| Compound | Symmetry | Case | Method | Remark | Calculated band gap [eV] | expt. |
|---|---|---|---|---|---|---|
| tetragonal mercurous fluoride (HgF) | I4/mmm | - | HSE06+D3 | doubtful: two programs disagree under rev-vdW-DF2 | 2.51 | - |
| bulk Janus 3R-MoSSe | - | +1.5% equibiaxial strain in (0001) | PBE0 | - | 1.75 | MoSSe (Janus 1H monolayer, P3m1): optical gap 1.75 eV (monolayer, 77 K, photoluminescence) |
| trigonal SnSiO4 | P312 | +1.5% equibiaxial strain in (0001) | vdW-DF-cx | - | 2.25 | - |
| LiS | I4/mmm | - | DD-r2SCANH | - | 3.39 | - |
| rhombohedral Gd3ScO6 | R-3 | - | HSE06 hybrid DFT | - | 5.87 | - |
| Ru2Si3 | Pbcn | - | HSE06 hybrid DFT | - | 1.09 | band gap 0.7 eV (low-temperature, thermal gap, approximate) |
| η-Mn3N2 | I4/mmm | - | r2SCAN meta-GGA | - | 0.00 | - |
| orthorhombic Cs2AgBr2F2 | Cmce | - | HSE06 hybrid DFT | - | 1.83 | - |
| MgCo3Al2 | P4/mmm | - | SCAN | - | 0.00 | - |
| cubic K3SeO4H | P-43m | - | revM06 | - | 5.56 | - |
| hexagonal Zn2InGaO5 | P6_3/mmc | - | HSE06 hybrid DFT | - | 3.07 | band gap 3.23 eV (powder, optical gap) |
| monoclinic Hf5ZrS2 | C2 | - | GGA-PBEsol | - | 0.00 | - |
| orthorhombic Mg2AgF5 | Cmcm | +2% equibiaxial strain in (001) | HSE06 hybrid DFT | - | 4.33 | - |
| rock-salt InAs | Fm-3m | at 2 GPa | MS1 | - | 0.00 | InAs (zinc blende, F-43m) at ambient pressure: band gap 0.36 eV |
| cubic RhAsSe | P2_13 | pressurized to 10 GPa | r2SCAN meta-GGA | - | 1.24 | - |
| cubic Pt6ZnIn | Fm-3m | - | r2SCAN meta-GGA | - | 0.00 | - |
| Y2Sc2Ge2N | I4/mmm | - | r2SCAN meta-GGA | - | 0.00 | - |
| rhombohedral ScSb3Te6 | R-3m | - | HSE06 hybrid DFT | - | 0.98 | - |
| BaYPd10 | Pmmm | - | r2SCAN meta-GGA | - | 0.00 | - |
| tetragonal In2TeSe4 | I4/m | - | GW (G0W0 from r2SCAN) | - | 2.25 | - |
| monoclinic yttrium(III) selenide (Y2Se3) | P2_1/m | using the Bi2Se3 cell parameters | HSE06 hybrid DFT | - | 2.33 | - |
| tetragonal RbKS | P4/nmm | - | RS-DDH | - | 4.02 | - |
| monoclinic HgUCl4 | C2/c | - | HSE06 hybrid DFT | - | 1.57 | - |
| europium iron garnet (Eu3Fe5O12) | - | - | revPBE+D3 | - | 0.00 | - |
| Ag3MnO4 | C2/c | - | HSE06 hybrid DFT | - | 1.48 | - |
| zircon-type scandium vanadate | I4_1/amd | - | GW (G0W0 from r2SCAN) | - | 4.68 | optical gap 3.49 eV (77 K, lowest band of the luminescence excitation spectrum) |
| monoclinic Ag2Ga2SeSTe2 | C2 | +1% equibiaxial strain in (001) | evGW0@r2SCAN | - | 1.37 | - |
| Sr3Cu2Sc2O5S2 | I4/mmm | on the r2SCAN structure | HSE06 with spin-orbit coupling | - | 3.09 | band gap 3.1 eV |
| monoclinic Rb3TcN3 | P2_1/c | - | HSE06 hybrid DFT | - | 2.24 | - |
| orthorhombic Ca3PdAs4 | Immm | - | HSE06 hybrid DFT | - | 0.00 | - |
| tetragonal Sc5Bi4Se | I4/mmm | (100)-oriented surface, 8.3 Å thick film | HSE06 hybrid DFT | - | 0.00 | - |
| monoclinic Y7Bi3O10Cl10 | Pm | start: r²SCAN | GW (G0W0 from r2SCAN) | - | 5.71 | - |